Crystal, Symmetry, Theory, Result, expt.
RhNaRb2F6, "Fm-3m, no. 225", PET-OMAD-S (machine-learned potential), lowest zone-center optical phonon frequency (negative if imaginary) 62.42 cm-1; isotropically averaged linear thermal expansion coefficient (TEC) at room temperature 30.14 ×10⁻⁶ K⁻¹; mean Gruneisen parameter ⟨γ⟩ (300 K) 1.628; isobaric heat capacity at room temperature 230.2 J/(mol K); 298.15 K entropy 312.3 J/(mol K), -
TiRhAl2, P-6m2, GGA-PBEsol, lowest zone-center optical phonon frequency (negative if imaginary) 132.2 cm-1; isotropically averaged linear thermal expansion coefficient (TEC) at room temperature 9.607 ×10⁻⁶ K⁻¹; CTE perpendicular to c at room temperature 11.46 ×10⁻⁶ K⁻¹; linear thermal expansion coefficient parallel to the c axis at room temperature 5.901 ×10⁻⁶ K⁻¹; mean Gruneisen parameter ⟨γ⟩ (300 K) 1.544; isobaric heat capacity at room temperature 93.28 J/(mol K), -
PtAg, P-6m2, GGA-PBEsol, lowest zone-center optical phonon frequency (negative if imaginary) 64.25 cm-1; isotropically averaged linear thermal expansion coefficient (TEC) at room temperature 10.88 ×10⁻⁶ K⁻¹; CTE perpendicular to c at room temperature 9.376 ×10⁻⁶ K⁻¹; linear thermal expansion coefficient parallel to the c axis at room temperature 13.89 ×10⁻⁶ K⁻¹; mean Gruneisen parameter ⟨γ⟩ (300 K) 2.477; isobaric heat capacity at room temperature 50.06 J/(mol K), -
AlCuPt2, "I4/mmm, no. 139", GGA-PBEsol, lowest zone-center optical phonon frequency (negative if imaginary) 96.51 cm-1; isotropically averaged linear thermal expansion coefficient (TEC) at room temperature 9.604 ×10⁻⁶ K⁻¹; mean Gruneisen parameter ⟨γ⟩ (300 K) 2.226; isobaric heat capacity at room temperature 95.92 J/(mol K); 298.15 K entropy 135.44 J/(mol K), -
ordered GaP0.6As0.4, "I-4m2, no. 119", GGA-PBEsol, lowest zone-center optical phonon frequency (negative if imaginary) 59.47 cm-1; isotropically averaged linear thermal expansion coefficient (TEC) at room temperature 4.915 ×10⁻⁶ K⁻¹; mean Gruneisen parameter ⟨γ⟩ (300 K) 0.651; isobaric heat capacity at room temperature 44.96 J/(mol K); 298.15 K entropy 59.34 J/(mol K), -
GaAl2N3, "P-3m1, no. 164", PET-OMAD-S (machine-learned potential), lowest zone-center optical phonon frequency (negative if imaginary) 166.3 cm-1; isotropically averaged linear thermal expansion coefficient (TEC) at room temperature 7.119 ×10⁻⁶ K⁻¹; CTE perpendicular to c at room temperature 8.269 ×10⁻⁶ K⁻¹; linear thermal expansion coefficient parallel to the c axis at room temperature 4.819 ×10⁻⁶ K⁻¹; mean Gruneisen parameter ⟨γ⟩ (300 K) 1.675; isobaric heat capacity at room temperature 106.92 J/(mol K), -
MgSnPBi, "I212121, no. 24", GGA-PBEsol, lowest zone-center optical phonon frequency (negative if imaginary) 41.19 cm-1; isotropically averaged linear thermal expansion coefficient (TEC) at room temperature 2.346 ×10⁻⁶ K⁻¹; mean Gruneisen parameter ⟨γ⟩ (300 K) 0.226; isobaric heat capacity at room temperature 93.24 J/(mol K); 298.15 K entropy 154.76 J/(mol K), -
C11b PdTi2, -, PET-OMAD-S (machine-learned potential), lowest zone-center optical phonon frequency (negative if imaginary) 157.3 cm-1; isotropically averaged linear thermal expansion coefficient (TEC) at room temperature 11.77 ×10⁻⁶ K⁻¹; mean Gruneisen parameter ⟨γ⟩ (300 K) 1.925; isobaric heat capacity at room temperature 71.04 J/(mol K); 298.15 K entropy 95.13 J/(mol K), -
alpha-MgH2, -, PET-OMAD-S (machine-learned potential), lowest zone-center optical phonon frequency (negative if imaginary) 176.8 cm-1; isotropically averaged linear thermal expansion coefficient (TEC) at room temperature 7.066 ×10⁻⁶ K⁻¹; CTE perpendicular to c at room temperature 5.197 ×10⁻⁶ K⁻¹; linear thermal expansion coefficient parallel to the c axis at room temperature 10.80 ×10⁻⁶ K⁻¹; mean Gruneisen parameter ⟨γ⟩ (300 K) 0.559; isobaric heat capacity at room temperature 36.00 J/(mol K), "heat capacity 35.4 J/(mol K) (298.15 K, evaluated compilation)"
AlCuRu2, "P4/mmm, no. 123", r²SCAN, lowest zone-center optical phonon frequency (negative if imaginary) 52.98 cm-1; isotropically averaged linear thermal expansion coefficient (TEC) at room temperature 8.626 ×10⁻⁶ K⁻¹; mean Gruneisen parameter ⟨γ⟩ (300 K) 2.011; isobaric heat capacity at room temperature 94.00 J/(mol K); 298.15 K entropy 112.32 J/(mol K), -
Sn2Au4SbBi, I4/mmm, GGA-PBEsol, lowest zone-center optical phonon frequency (negative if imaginary) 27.53 cm-1; isotropically averaged linear thermal expansion coefficient (TEC) at room temperature 11.25 ×10⁻⁶ K⁻¹; mean Gruneisen parameter ⟨γ⟩ (300 K) 1.657; isobaric heat capacity at room temperature 202.24 J/(mol K); 298.15 K entropy 417.68 J/(mol K), -
ScAlO3, R3c, PET-OMAD-S (machine-learned potential), lowest zone-center optical phonon frequency (negative if imaginary) 236.2 cm-1; isotropically averaged linear thermal expansion coefficient (TEC) at room temperature 5.436 ×10⁻⁶ K⁻¹; mean Gruneisen parameter ⟨γ⟩ (300 K) 0.952; isobaric heat capacity at room temperature 89.75 J/(mol K); 298.15 K entropy 70.00 J/(mol K), "ScAlO3 (Pnma): linear thermal expansion coefficient 9 10⁻⁶/K (283 to 1373 K, high-temperature X-ray powder diffraction)"
Al2ZrGe, "I4/mmm, no. 139", r²SCAN, lowest zone-center optical phonon frequency (negative if imaginary) 79.05 cm-1; isotropically averaged linear thermal expansion coefficient (TEC) at room temperature 11.22 ×10⁻⁶ K⁻¹; CTE perpendicular to c at room temperature 9.201 ×10⁻⁶ K⁻¹; linear thermal expansion coefficient parallel to the c axis at room temperature 15.27 ×10⁻⁶ K⁻¹; mean Gruneisen parameter ⟨γ⟩ (300 K) 1.709; isobaric heat capacity at room temperature 93.96 J/(mol K), -
ScInCu2O4, "P2/m, no. 10", GGA-PBEsol, lowest zone-center optical phonon frequency (negative if imaginary) 39.65 cm-1; isotropically averaged linear thermal expansion coefficient (TEC) at room temperature 2.716 ×10⁻⁶ K⁻¹; mean Gruneisen parameter ⟨γ⟩ (300 K) 0.420; isobaric heat capacity at room temperature 160.64 J/(mol K); 298.15 K entropy 190.16 J/(mol K), -
Ba2As, "Fm-3m, no. 225", r²SCAN, lowest zone-center optical phonon frequency (negative if imaginary) 77.94 cm-1; isotropically averaged linear thermal expansion coefficient (TEC) at room temperature 14.16 ×10⁻⁶ K⁻¹; mean Gruneisen parameter ⟨γ⟩ (300 K) 1.203; isobaric heat capacity at room temperature 76.32 J/(mol K); 298.15 K entropy 154.68 J/(mol K), -
ordered Sn0.2Si0.8C, "I-4, no. 82", GGA-PBEsol, lowest zone-center optical phonon frequency (negative if imaginary) 224.1 cm-1; mean clamped-ion dielectric constant 7.791; isotropically averaged linear thermal expansion coefficient (TEC) at room temperature 2.681 ×10⁻⁶ K⁻¹; mean Gruneisen parameter ⟨γ⟩ (300 K) 0.751; isobaric heat capacity at room temperature 29.42 J/(mol K); 298.15 K entropy 21.34 J/(mol K), -
InRhTiMg, "F-43m, no. 216", PET-OMAD-S (machine-learned potential), lowest zone-center optical phonon frequency (negative if imaginary) 149.9 cm-1; isotropically averaged linear thermal expansion coefficient (TEC) at room temperature 13.03 ×10⁻⁶ K⁻¹; mean Gruneisen parameter ⟨γ⟩ (300 K) 2.098; isobaric heat capacity at room temperature 94.68 J/(mol K); 298.15 K entropy 129.28 J/(mol K), -
M'-TaLuO4, "P2/c, no. 13", PET-OMAD-S (machine-learned potential), lowest zone-center optical phonon frequency (negative if imaginary) 66.75 cm-1; isotropically averaged linear thermal expansion coefficient (TEC) at room temperature 6.772 ×10⁻⁶ K⁻¹; mean Gruneisen parameter ⟨γ⟩ (300 K) 0.875; isobaric heat capacity at room temperature 119.34 J/(mol K); 298.15 K entropy 136.38 J/(mol K), -
Ge3P4, "P-43m, no. 215", PET-OMAD-S (machine-learned potential), lowest zone-center optical phonon frequency (negative if imaginary) 99.35 cm-1; isotropically averaged linear thermal expansion coefficient (TEC) at room temperature 14.62 ×10⁻⁶ K⁻¹; mean Gruneisen parameter ⟨γ⟩ (300 K) 1.441; isobaric heat capacity at room temperature 158.13 J/(mol K); 298.15 K entropy 194.60 J/(mol K), -
Al5InP6, "C222, no. 21", PET-OMAD-S (machine-learned potential), lowest zone-center optical phonon frequency (negative if imaginary) 80.61 cm-1; isotropically averaged linear thermal expansion coefficient (TEC) at room temperature 2.948 ×10⁻⁶ K⁻¹; mean Gruneisen parameter ⟨γ⟩ (300 K) 0.428; isobaric heat capacity at room temperature 253.1 J/(mol K); 298.15 K entropy 280.3 J/(mol K), -
Al2Ga3InSb6, "Pmm2, no. 25", PET-OMAD-S (machine-learned potential), lowest zone-center optical phonon frequency (negative if imaginary) 36.81 cm-1; isotropically averaged linear thermal expansion coefficient (TEC) at room temperature 4.330 ×10⁻⁶ K⁻¹; mean Gruneisen parameter ⟨γ⟩ (300 K) 0.472; isobaric heat capacity at room temperature 283.1 J/(mol K); 298.15 K entropy 462.1 J/(mol K), -
SrZrN2, R-3m, PET-OMAD-S (machine-learned potential), lowest zone-center optical phonon frequency (negative if imaginary) 105.4 cm-1; isotropically averaged linear thermal expansion coefficient (TEC) at room temperature 11.78 ×10⁻⁶ K⁻¹; CTE perpendicular to c at room temperature 10.26 ×10⁻⁶ K⁻¹; linear thermal expansion coefficient parallel to the c axis at room temperature 14.81 ×10⁻⁶ K⁻¹; mean Gruneisen parameter ⟨γ⟩ (300 K) 2.247; isobaric heat capacity at room temperature 84.60 J/(mol K), -
GaB3P2Sb2, "Cmm2, no. 35", GGA-PBEsol, lowest zone-center optical phonon frequency (negative if imaginary) 95.71 cm-1; isobaric heat capacity at room temperature 154.24 J/(mol K); 298.15 K entropy 163.28 J/(mol K), -
wakefieldite (VYO4), -, GGA-PBEsol, lowest zone-center optical phonon frequency (negative if imaginary) 88.46 cm-1; isotropically averaged linear thermal expansion coefficient (TEC) at room temperature 3.825 ×10⁻⁶ K⁻¹; mean Gruneisen parameter ⟨γ⟩ (300 K) 0.665; isobaric heat capacity at room temperature 111.72 J/(mol K); 298.15 K entropy 115.44 J/(mol K), "linear thermal expansion coefficient 7.3 10⁻⁶/K, heat capacity 104 J/(mol K) (single crystal, 300 K)"